Computed values

[r²SCAN+rVV10] Ba2SnTe2S2 (space group P21/m, No. 11): mean phonon frequency (Ba) = 77 cm-1, mean phonon frequency (Sn) = 144 cm-1, mean phonon frequency (Te) = 80 cm-1, mean phonon frequency (S) = 217 cm-1
[GGA-PBEsol] Na4H4TeS3 (space group P1, No. 1): mean electron effective mass = 0.26 electron masses
[r²SCAN] Hg3(AsO4)Br (space group P213): mean on site force constant (Hg) = 107 N/m, mean on site force constant (As) = 685 N/m, mean on site force constant (O) = 220 N/m, mean on site force constant (Br) = 48 N/m
[GGA-PBEsol] CaCu5-type EuCu5: electron phonon coupling lambda (carriers by spin, minority) = 0.32, transport electron phonon coupling (carriers by spin, minority) = 0.34
[r²SCAN] NaLaRu2O8 (space group P1, No. 1): net magnetic moment = 0.00 μB per atom
[HSE] BaLaCrTiO6 (space group F-43m, No. 216): computed band gap = 3.32 eV
[r²SCAN] CaRh3Ge2 (space group P6/mmm, No. 191): bulk modulus = 151 GPa
[r²SCAN+rVV10] a-Ta0.79Si0.12La0.09O2.35 (remark: a learned potential made the glass): harmonic heat capacity (500 K) = 0.370 J/(g K), harmonic heat capacity (600 K) = 0.385 J/(g K)
[r²SCAN] Ni6Pt5Ge (space group Immm, No. 71): magnetisation = 0.44 T, spin polarisation at Fermi level = -68 %
[SevenNet-0 (machine-learned potential)] BaPd2Ga (space group R-3m, No. 166): lowest optical phonon at the zone centre (negative if imaginary) = 58.73 cm⁻¹
[rev-vdW-DF2] PSF3 (space group Pmn21, No. 31): hole mass (harmonic mean over directions) = 2.164 m_e
[r²SCAN+U+rVV10] C2H14CuF8N2O4V2 (space group P-1, No. 2): shear modulus = 15.8 GPa, Young's modulus = 42.0 GPa, Poisson ratio = 0.33, density = 2.58 g/cm³, hydrostatic bulk modulus = 37.1 GPa, universal anisotropy index = 1.9
[r²SCAN with HSE06 band edges] Rh2O3 (space group Pbcn), interstitial Rh: unpaired electrons (charge +3) = 0.00, unpaired electrons (charge +1) = 2, unpaired electrons (charge 0) = 3
[r²SCAN+rVV10] ZnAs2 (100) on SiS2 (010): work of separation = 0.27 J/m², shortest distance across = 3.08 Å, interface dipole = 0.13 eV
[r²SCAN] CsRbS (space group P42/mmc): hole mass (harmonic mean over directions) = 2.157 m_e
[r²SCAN+U] CeB2O4Cl (space group P-1, No. 2): rms displacement along one axis at 0 K (Ce) = 0.034 Å, rms displacement along one axis at 0 K (B) = 0.054 Å, rms displacement along one axis at 0 K (O) = 0.059 Å, rms displacement along one axis at 0 K (Cl) = 0.060 Å
[r²SCAN+D3(BJ)] Ge3S4Te2 (space group P3m1), +0.5% biaxial strain in the (0001) plane: volume = 22.4 Å³ per atom
[GGA-PBEsol] Co2Al5 (space group P63/mmc), Ag substituting for Co (12-fold site), 1 in 8: substitution energy = 2.00 eV
[GGA-PBEsol] BiTe (space group Fm-3m, No. 225): volume = 32.7 Å³ per atom [experimental value: volume = 33.85 Å³/atom (diffraction)]
[DD-RSH-CAM] AlSnSbO6 (space group P-31c, No. 163), substitutional niobium impurity at the tin site (NbSn) (remark: further charges may be stable): transition level above valence band (+1/0) = 3.99 eV
[HSE06 + spin-orbit coupling] TaCl4 (space group C2/m), electrons: highest power factor over relaxation time (300 K) = 7.7 ×10¹⁰ W/(m K² s), highest power factor over relaxation time (600 K) = 13 ×10¹⁰ W/(m K² s), highest power factor over relaxation time (900 K) = 14 ×10¹⁰ W/(m K² s)
[r²SCAN with HSE06 band edges] tetragonal perovskite BaTiO3, substitutional hafnium impurity at the barium site (HfBa), optimal growth conditions for forming the defect (remark: further charges may be stable; By its imaginary polar vibration the perfect crystal would distort at 0 K, and these numbers are for the undistorted form): formation energy with Fermi level at valence band top (charge +2) = -4.79 eV
[r²SCAN+rVV10] P63/mmc Ta4AlC3(0001) on Pbam Bi2Al4O9(100): shortest distance across = 2.71 Å, interface dipole = 0.74 eV
[r²SCAN+rVV10] EuCu8Cd3Ge4Te4Se12 (space group Pm, No. 6) (remark: the magnetic order is undecided): largest atomic moment = 6.78 μB, magnetisation = 0.10 T, lead of parallel spins over the best other order = -1 meV per magnetic atom